Computed values

Formula; Space group; Case; Theory; Computed VBM–CBM gap [eV]; lab value
silver mercury indium selenide AgHg2InSe4; I-42m, tetragonal; -; HSE; 0.36; -
indium gallium sulfide InGaS3; Cmc21, orthorhombic; +1% strain along [001], no Poisson relaxation; HSE06+D3(BJ); 2.74; unstrained InGaS3 (P61): band gap = 2.73 eV (imaging spectroscopic ellipsometry)
Cd-Rh-Ni-In compound CdRhNiIn; F-43m, cubic; -; GGA-PBEsol; 0.00; -
chalcopyrite zinc silicon diarsenide; -; -; HSE; 1.77; band gap = 1.7 eV (chalcopyrite, 300 K, direct)
Ti-Ag-Ga compound TiAgGa; P63/mmc, hexagonal; (0001) in-plane biaxial strain of +1%; r²SCAN; 0.00; -
RbK2NaBr4; P2/m; -; HSE03; 5.10; -
vanadium titanium rhenium sulfide V2TiReS8; Pmm2, orthorhombic; -; HSE06+D3(BJ); 0.00; -
(11-20)-oriented yttrium selenide fluoride surface; P63/mmc, hexagonal; 3.9 Å thick film; HSE; 2.39; -
silicon(IV) sulfide; I-43m, cubic; -; r²SCAN; 3.83; -
Ca2Mg4Se3S3; P2/m; 1 + 1 superlattice; SCAN; 3.08; -
sodium barium nickel oxide NaBa2Ni3O6; C2/m, monoclinic; -; HSE; 1.90; -
Sc-Ag-In compound Sc2AgIn; Fm-3m, cubic; -; HISS; 0.00; -
HfO8Si2Ti; I-4m2, tetragonal; at the lattice parameters of HfSnSi2O8; HSE; 3.98; -
hafnium pentatelluride; Cm, monoclinic; -; r²SCAN+rVV10; 0.36; HfTe5 (Cmcm): band gap = 0.01 eV (single crystal, 4.2 K, magneto-infrared Landau level spectroscopy)
rubidium nickel palladium oxide Rb2NiPd2O6; C2/m, monoclinic; -; HSE; 2.75; -
C12H10Cl2HgN2O4; P-1; at 0.5 GPa; HSE06+D3; 3.40; -
In3Al2P2Sb3; R3m; on the lattice of In3Al2As2Sb3; HSE; 0.00; -
rubidium sodium titanium bromide RbNaTiBr6; P312, trigonal; -; HSE; 2.93; -
Ce-Mn-Bi compound Ce3MnBi5; P63/mcm, hexagonal; -; r²SCAN+rVV10; 0.00; -
Ag2(NH3)(N5)2; P21/c; -; HSE; 4.90; -
AsSbSc2; P63/mmc, hexagonal; -; HSE; 0.00; -
Zn3PdAg; C2/c; at 7.5 GPa; GGA-PBEsol; 0.00; -
HIO6Sr2; P1, triclinic; -; r²SCAN; 3.23; -
magnesium mercury telluride MgHg5Te6; P3m1, trigonal; +1.5% strain along [11-20], no Poisson relaxation; PBEsol+D3(BJ); 0.00; -
La-Co-Ir-Sn compound LaCoIrSn2; P4/nmm, tetragonal; -; r²SCAN; 0.00; -
rock-salt scandium(III) nitride; Fm-3m, cubic; -; HSE; 0.91; band gap = 1.2 eV (rock salt, ARPES)
Ca2MgRh2Sn3; Cm; -; r²SCAN; 0.00; -
SSeSi; P21/c, monoclinic; start: HSE06; G₀W₀@HSE06 with spin-orbit coupling; 4.68; -
MoPdNi4; F-43m; -; HSE12; 0.00; -
BIn4Sb5; R3m, rhombohedral; -; HISS; 0.00; -
C2H8Cl2CoN4S2; Cc, monoclinic; -; r²SCAN+rVV10; 1.72; -
Br8Ge3Pb; R-3m, rhombohedral; -; HSE; 2.96; -